Simulation summary

Crystal; Space group; System; Method; Remark; Result; experimental value
CsPdH2; Cmcm; -; r2SCAN; -; "reflectance (450 nm) 15 %; reflectance (550 nm) 15 %; reflectance (633 nm) 12 %; reflectance (650 nm) 14 %"; -
CaTi2O4-type magnesium chromite; -; -; vdW-DF-cx; -; "lattice constant a 2.800 Å; lattice constant b 9.531 Å; lattice constant c 9.684 Å"; a = 2.851, b = 9.489, c = 9.679 Å (powder, X-ray diffraction, on the paper's own axes)
amorphous S-Ge (21 at.% Ge, balance S); -; -; r2SCAN+rVV10; "a learned potential made the glass; this method failed its lab check; its conductivities tend to be low"; Allen-Feldman thermal conductivity (600 K) 0.167 W/(m K); -
Sc2Mo; C2/m; -; r2SCAN; -; "field gradient Vzz (Mo) 3.38 ×10²¹ V/m²; field gradient's asymmetry (Mo) 0.91; quadrupole coupling size (Mo) 1.80 MHz; highest NQR line (Mo) 0.482 MHz"; -
KLi4NbO5; P-1; vacant Li site (VLi), 2i site at (0.16, -0.0, 0.38), under the growth conditions most favorable for the defect; r2SCAN with HSE06 band edges; further charges may be stable; formation energy with Fermi level in mid gap 0.04 eV; -
K4SnTe2Se2; Pnma; -; r2SCAN+rVV10; -; "mean phonon frequency (K) 101 cm-1; mean phonon frequency (Sn) 143 cm-1; mean phonon frequency (Te) 78 cm-1; mean phonon frequency (Se) 116 cm-1"; -
amorphous Si27.5Sr10.7O53.7N8; -; -; r2SCAN; a learned potential made the glass; static dielectric constant 6.97; -
C16H14F2N2O2; P-1; -; r2SCAN+rVV10 shifted to the HSE06 gap; -; "refractive index at long wavelengths 1.75; electronic permittivity 3.05; refractive index at 589 nm 1.79; birefringence at long wavelengths 0.217; birefringence at 589 nm 0.246; Abbe number 23"; -
Sr6MnIn(BO3)6; P-1; -; r2SCAN+U and HSE06; -; "strongest infrared line 1176 cm-1; strongest infrared line's intensity 7064 km/mol; total infrared intensity 24288 km/mol; highest polar longitudinal frequency 1368 cm-1"; -
HfRuIn5; P4/mmm; -; r2SCAN; -; "plasma frequency 4.77 eV; rms Fermi velocity 6.56 ×10⁵ m/s; resistivity times mean free path 15.1 ×10⁻¹⁶ Ω m²; lowest plasma frequency 4.17 eV; highest plasma frequency 5.04 eV; resistivity times mean free path along best axis 13.5 ×10⁻¹⁶ Ω m²"; -
Cs4RbKBi2; P-6m2; -; r2SCAN+rVV10 shifted to the HSE06 gap; -; "refractive index at long wavelengths 2.74; electronic permittivity 7.50; refractive index at 589 nm 1.84; birefringence at long wavelengths 0.103; birefringence at 589 nm 1.060; onset of direct absorption at 1 per μm 0.79 eV"; -
Hf3O3N2; Cm; -; r2SCAN; -; elastic constant (C46) -0.4 GPa; -